Task: estimate the DFT-r2SCAN result for ZrVN (P4/nmm) (no spin).
Answer: V/N 12.8 Å^3/atom

Q: What does DFT-r2SCAN give for cubic columbium carbide?
A: The V/N is 11.3 Å^3/atom.
In the lab, it shows a volume of 11.16 Å³/atom (diffraction).

Task: estimate the DFT-r2SCAN result for Cd3SeTe2 (No. 186).
Answer: V/N 33.1 Å^3/atom

Q: What does DFT-r2SCAN give for KBC3F5 (P21/c)?
A: The V/N is 12.6 Å^3/atom.
In experiments on KBC3F5 (P21/c), the volume is 12.63 Å³/atom (173 K, diffraction).

Q: What does DFT-r2SCAN give for the Ti-Mn-Pt compound Ti2MnPt9 (No. 123)?
A: The V/N is 15.0 Å^3/atom.

Task: estimate the DFT-r2SCAN result for scandium tin silicide (Sc6SnSi2) (No. 71).
Answer: V/N 21.2 Å^3/atom

Task: estimate the r²SCAN+rVV10 result for strontium zirconium telluride (Sr2ZrTe4) (No. 55).
Answer: V/N 34.9 Å^3/atom

Q: What does rev-vdW-DF2 give for NbSe (niobium monoselenide) (No. 187)?
A: The V/N is 18.1 Å^3/atom.

Task: estimate the DFT-PBEsol result for the Cu-Al compound CuAl3 (No. 221).
Answer: V/N 14.8 Å^3/atom

Q: What does DFT-r2SCAN give for the La-Pt-In compound LaPt2In5 (No. 71)?
A: The V/N is 23.0 Å^3/atom.

Task: estimate the PET-OMAD-S (machine-learned potential) result for ordered Cd0.2Hg0.4Zn0.4S (No. 160) (8 GPa).
Answer: V/N 20.5 Å^3/atom

Q: What does r²SCAN-L give for NbCu2 (P6/mmm)?
A: The V/N is 13.7 Å^3/atom.

Task: estimate the r²SCAN+rVV10 result for AgIn3Sb2Te2 (No. 115).
Answer: V/N 34.1 Å^3/atom

Q: What does MACE-MPA-0 (machine-learned potential) give for Y2CuAgSe4 (C2/m) (C2/m order with 0% unlike pairs)?
A: The V/N is 25.3 Å^3/atom.

Q: What does r²SCAN+U give for lanthanum gold ruthenium oxide (LaAuRuO4) (No. 26)?
A: The V/N is 14.7 Å^3/atom.

Task: estimate the DFT-PBEsol result for the Ca-Ir-Pb compound CaIrPb2 (No. 63) (under biaxial strain of -1% in the (001) plane).
Answer: V/N 23.6 Å^3/atom